[DFT-r2SCAN] La2Pt4Ga3 (Cmce): volume = 19 Å³/atom
[r2SCAN+rVV10] Ba4O3 (R-3m): volume = 26 Å³/atom
[r2SCAN+rVV10] K3Mg2PaSe6 (C2/m): volume = 27 Å³/atom
[DFT-PBEsol] HgGeZn2Te4 (C2/m): volume = 24 Å³/atom
[DFT-r2SCAN] BaSn2Br6 (P-31m): volume = 39 Å³/atom
[DFT-r2SCAN] Sr2MnSbO6 (I4/m): volume = 12 Å³/atom
[DFT-r2SCAN] YIr4Si2 (P4_2/mnm): volume = 16 Å³/atom
[vdW-DF2] K4Nb2S11 (Pca2_1): volume = 28 Å³/atom; vs lab value: volume = 25.87 Å³/atom (293 K, diffraction)
[DFT-r2SCAN] Ag2HgGeS4 (Pc): volume = 23 Å³/atom
[DFT-PBEsol] Cs4ZnAsP (R3m): volume = 42 Å³/atom
[r2SCAN+rVV10] CsLaSnBr6 (P312): volume = 42 Å³/atom
[DFT-r2SCAN] CaBe2N2 (I4/mcm): volume = 11 Å³/atom; vs lab value: volume = 10.64 Å³/atom (diffraction)
[BEEF-vdW] HfSn2PtS8 (C2/m), -3% biaxial strain in the (100) plane: volume = 23 Å³/atom
[DFT-PBEsol] Ba2Zr2N5 (P4/mmm): volume = 17 Å³/atom
[DFT-r2SCAN] Ca2HgSn (Fm-3m): volume = 28 Å³/atom
[r2SCANh] MgZnBe4N4 (P2/m): volume = 8 Å³/atom
[B3PW91] cubic CdSe (F-43m), -3% equibiaxial strain in (110): volume = 28 Å³/atom; vs lab value: unstrained CdSe (P63mc): volume = 28.05 Å³/atom (diffraction)
[DFT-r2SCAN] crednerite (CuMnO2): volume = 11 Å³/atom; vs lab value: volume = 11.38 Å³/atom (diffraction)
[r2SCANh] ZrO2 (P4_2/nmc): volume = 11 Å³/atom; vs lab value: volume = 11.16 Å³/atom (diffraction)
[DFT-r2SCAN] SrCuRuO5 (C2/c): volume = 13 Å³/atom
[DFT-HSE06] Al3P2Sb (P-4m2): volume = 23 Å³/atom
[r2SCAN+rVV10] CsMnS3 (P-1): volume = 27 Å³/atom
[r2SCAN+rVV10] K2As2Se3S (P1): volume = 30 Å³/atom
[HSE06+D3(BJ)] C22H4F8O2 (P-1), at 6 GPa: volume = 9 Å³/atom; vs lab value: C22H4F8O2 (P-1) at ambient pressure: volume = 11.08 Å³/atom (296 K, diffraction)
[DFT-HSE06] In4AsP3 (Pm-3m), +1% uniaxial strain along [110]: volume = 21 Å³/atom
[DFT-HSE06] Cu2GaAlO4 (P2/c): volume = 10 Å³/atom
[EAM (force field)] Ti4Mo (R-3m): volume = 17 Å³/atom
[DFT-r2SCAN] Pt2SbTe3 (P-3m1): volume = 25 Å³/atom
[DFT-r2SCAN] TiTa3C2 (P3m1): volume = 14 Å³/atom
[DFT-r2SCAN] RbNa2As (R-3m): volume = 31 Å³/atom
[r2SCAN+U] Mg7FeSi4O16 (P-1): volume = 10 Å³/atom
[DFT-PBEsol] ZrMoSi (Pnma), +0.75% biaxial strain in the (001) plane: volume = 17 Å³/atom